## Cs2HfCu3F12 (R-3m, hexagonal axes, 54 atoms per cell, 295 K)
Measured results
cell volume: 910 Å³

## EuCuSF (P4/nmm, Z = 2)
Measured results
cell volume: 135 Å³

## Fe3AlC (CaTiO3 type, Pm-3m, Z = 1)
Measured results
cell volume: 53 Å³

## CdF2 (Fm-3m, Z = 4, 300 K)
Measured results
cell volume: 157 Å³

## Rb2NaFeF6 (cubic elpasolite, Fm-3m, 40 atoms per cell)
Measured results
cell volume: 607 Å³

## SmBi (Fm-3m, Z = 4, diffraction)
Measured results
cell volume: 258 Å³

## Mg12Pr (Mn12Th type, I4/mmm, Z = 2)
Measured results
cell volume: 639 Å³

## LaFeAsO (tetragonal ZrCuSiAs type, P4/nmm, Z = 2, powder)
Measured results
cell volume: 143 Å³

## MnGd3GaS7 (P63, Z = 2)
Measured results
cell volume: 495 Å³

## C5H9ON5I5Cl (P-1, 52 atoms per cell, 293 K, diffraction)
Measured results
cell volume: 878 Å³

## MoSe2 (hexagonal, P63/mmc, Z = 2)
Measured results
cell volume: 121 Å³

## ZnS (zinc blende, F-43m, Z = 4)
Measured results
cell volume: 160 Å³

## GdBe13 (NaZn13 type, Fm-3c, 112 atoms per cell)
Measured results
cell volume: 1080 Å³

## Gd5Fe2B6 (R-3m, hexagonal axes, 39 atoms per cell, 298 K)
Measured results
cell volume: 597 Å³

## SrCa2WN4 (Pbca, Z = 8, diffraction)
Measured results
cell volume: 1080 Å³

## ScFe2 (Fd-3m, Z = 8, diffraction)
Measured results
cell volume: 349 Å³